DFT results

Ca4Pt (space group Cmce)
functional: r²SCAN+rVV10
rigidity modulus: 11.2 GPa
Young's modulus (Y): 28.9 GPa
transverse contraction ratio: 0.29
theoretical density: 3.26 g/cm3
K: 22.7 GPa
universal anisotropy index A^U: 0.66

Tb2MnGa6 (space group Fm-3m)
functional: r²SCAN
rigidity modulus: 45.6 GPa
Young's modulus (Y): 116 GPa
transverse contraction ratio: 0.27
theoretical density: 7.92 g/cm3
K: 84.2 GPa
universal anisotropy index A^U: 0.94

ZnAl5S8 (space group F-43m)
functional: r²SCAN
rigidity modulus: 32.6 GPa
Young's modulus (Y): 87.7 GPa
transverse contraction ratio: 0.34
theoretical density: 3.01 g/cm3
K: 93.4 GPa
universal anisotropy index A^U: 0.55

BaCu3Si2 (space group C2/m)
functional: r²SCAN
rigidity modulus: 39 GPa
Young's modulus (Y): 98 GPa

orthorhombic ScIrAl (space group Pnma, orthorhombic)
functional: r²SCAN
rigidity modulus: 43.2 GPa
Young's modulus (Y): 118 GPa
transverse contraction ratio: 0.37
theoretical density: 8.58 g/cm3
K: 145 GPa
universal anisotropy index A^U: 0.34

orthorhombic Co3C (space group Pnma, orthorhombic)
functional: r²SCAN
rigidity modulus: 70.0 GPa
Young's modulus (Y): 192 GPa
transverse contraction ratio: 0.37
theoretical density: 8.69 g/cm3
K: 247 GPa
universal anisotropy index A^U: 6.2
observed: density = 8.07 g/cm³ (X-ray density), bulk modulus = 237 GPa (synchrotron XRD in a diamond anvil cell)

orthorhombic Y2BiIrO8 (space group Cmmm, orthorhombic)
functional: r²SCAN
rigidity modulus: 67.7 GPa
Young's modulus (Y): 178 GPa
transverse contraction ratio: 0.31
theoretical density: 7.15 g/cm3
K: 155 GPa
universal anisotropy index A^U: 3.0

rhombohedral LaAuO2 (space group R-3m, rhombohedral)
functional: r²SCAN
rigidity modulus: 19.6 GPa
Young's modulus (Y): 55.3 GPa
transverse contraction ratio: 0.41
theoretical density: 7.88 g/cm3
K: 104 GPa
universal anisotropy index A^U: 10

trigonal InSb2S3 (space group P-3m1, trigonal)
functional: r²SCAN+rVV10
rigidity modulus: 10 GPa
Young's modulus (Y): 27 GPa

cubic Nb6RuPt (space group Pm-3, cubic)
functional: r²SCAN
rigidity modulus: 99.4 GPa
Young's modulus (Y): 259 GPa
transverse contraction ratio: 0.30
theoretical density: 10.3 g/cm3
K: 220 GPa
universal anisotropy index A^U: 0.60

monoclinic Y4MnS7 (space group Cm, monoclinic)
functional: r²SCAN+rVV10
rigidity modulus: 39 GPa
Young's modulus (Y): 100 GPa

tetragonal MnCo3 (space group I4/mmm, tetragonal)
functional: r²SCAN
rigidity modulus: 104 GPa
Young's modulus (Y): 262 GPa
transverse contraction ratio: 0.26
theoretical density: 8.36 g/cm3
K: 185 GPa
universal anisotropy index A^U: 0.74